Reported measurements

composition & method & unit cell volume [Å³] \\
\hline
Nd (β (bcc), Im-3m, 2 atoms per cell) & experiment & 70.44 \\
Tb3Ga5O12 (cubic garnet, Ia-3d, 160 atoms per cell, 300 K, powder XRD) & experiment & 1880 \\
BiCaCu (BeZrSi type, P63/mmc, Z = 2) & experiment & 145 \\
Si3N4 (P63/m, 14 atoms per cell, 200 K, diffraction) & experiment & 145.4 \\
Ca3BN3 (P4/mmm, Z = 1, diffraction) & experiment & 103.5 \\
Sr2NbFeO6 (I4/m, 20 atoms per cell, X-ray and electron diffraction) & experiment & 250.5 \\
Ca3AsCl3 (Pm-3m, Z = 1) & experiment & 191.1 \\
La6Ni6P17 (I-43m, 58 atoms per cell, X-ray diffraction) & experiment & 1052 \\
UNi2Al3 (P6/mmm, Z = 1) & experiment & 94.24 \\
LaAl2Zn2 (I4/mmm, Z = 2, diffraction) & experiment & 202.9 \\
Gd2TeO2 (I4/mmm, Z = 2, powder X-ray diffraction) & experiment & 196.8 \\
PdTe (NiAs type, P63/mmc, 4 atoms per cell) & experiment & 83.61 \\
Zr5Re24 (I-43m, 58 atoms per cell, diffraction) & experiment & 897.2 \\
SrCo2Al9 (P6/mmm, Z = 1, powder XRD) & experiment & 211.6 \\
LaSi2 (Cc (ThSi2 type), I41/amd, 12 atoms per cell) & experiment & 258 \\
C6H6NCl (P21/c, 56 atoms per cell, 200 K, diffraction) & experiment & 609.4 \\
LaF3 (P63/mmc, Z = 2, diffraction) & experiment & 109.6 \\
LuN (B1, Fm-3m, 8 atoms per cell) & experiment & 106.5 \\
Sr2CuWO6 (I4/m, 20 atoms per cell, diffraction) & experiment & 248 \\
Gd2Zn17 (R-3m, hexagonal axes, Z = 3, diffraction) & experiment & 922.5 \\
Ba2CaMoO6 (tetragonal tilted double perovskite (a0a0c-), I4/m, Z = 2, 10 K, TOF neutron powder diffraction) & experiment & 292.3 \\
TlTe (body-centred tetragonal, I4/mcm, 32 atoms per cell) & experiment & 1036 \\
PbO2 (plattnerite, P42/mnm, Z = 2) & experiment & 82.37 \\
ThO2 (fluorite type, Fm-3m, Z = 4) & experiment & 174.3 \\